First-principles data

SevenNet-0+D3(BJ) (machine-learned potential) predicts that Pb2ZnO3 (space group #164) has a mean atomic volume of 14.7 A^3/atom. r²SCAN+U+rVV10 predicts that KTlFeCl5 (space group #15) has a mean atomic volume of 29.2 A^3/atom. rev-vdW-DF2 gives magnesite (magnesium carbonate) (space group #167) a mean atomic volume of 9.4 A^3/atom. When it is measured, the volume is 9.32 Å³/atom (diffraction). DFT-HSE06 predicts that manganese aluminum (space group #221) has a mean atomic volume of 14.9 A^3/atom. DFT-PBEsol predicts that Zn2Al (space group #164) has a mean atomic volume of 14.8 A^3/atom. DFT-r2SCAN gives Hf4AlGe (space group #97) a mean atomic volume of 19.6 A^3/atom. DFT-HSE06 gives Ta3Nb5Pt2 (space group #38) a mean atomic volume of 17.3 A^3/atom. DFT-r2SCAN predicts that CeRuC2 (space group Cmcm) has a mean atomic volume of 13.4 A^3/atom. r²SCAN+rVV10 predicts that a random alloy of HfS1.256O0.744 (space group P-3m1) has a mean atomic volume of 20.6 A^3/atom. PET-OMAD-S (machine-learned potential) gives Al7P3As3Sb (space group #44) a mean atomic volume of 22.6 A^3/atom. DFT-r2SCAN gives UTaN2 (space group #62) a mean atomic volume of 12.7 A^3/atom. SOGGA11 predicts that Ga2PSb (space group #12) has a mean atomic volume of 20.4 A^3/atom. r²SCAN+D3(BJ) gives 1T-niobium ditelluride a mean atomic volume of 26.8 A^3/atom. When NbTe2 (C2/m) is measured, the volume is 26.20 Å³/atom (diffraction). DFT-r2SCAN predicts that LiBi3S5 (space group #12) has a mean atomic volume of 24.4 A^3/atom. rVV10 predicts that Ti3S3Se2Te (space group #146) (at 2 GPa) has a mean atomic volume of 21.1 A^3/atom. DFT-r2SCAN gives Sc2Tc3Si4 (space group #14) a mean atomic volume of 14.9 A^3/atom. r²SCAN+rVV10 predicts that AuTeCl7 (space group P-1) has a mean atomic volume of 27.8 A^3/atom. In experiments on AuTeCl7 (P-1), the volume is 28.47 Å³/atom (diffraction). rVV10 gives C18H10Cl2As2O4 (space group #14) a mean atomic volume of 11.3 A^3/atom. r²SCAN+SOC gives ZrAgPdAu (space group #47) a mean atomic volume of 17.9 A^3/atom. DFT-r2SCAN gives Ag2ZnIn (space group P4/mmm) a mean atomic volume of 17.8 A^3/atom. SevenNet-0 (machine-learned potential) gives Ga4P3F3 (space group #8) a mean atomic volume of 17.9 A^3/atom. DFT-r2SCAN predicts that CuTaO3F (space group #2) has a mean atomic volume of 12.5 A^3/atom. DFT-PBEsol predicts that Ca3Ni2Ge3 (space group #63) has a mean atomic volume of 19.3 A^3/atom. DFT-HSE06 gives Nb11W (space group #71) a mean atomic volume of 17.6 A^3/atom.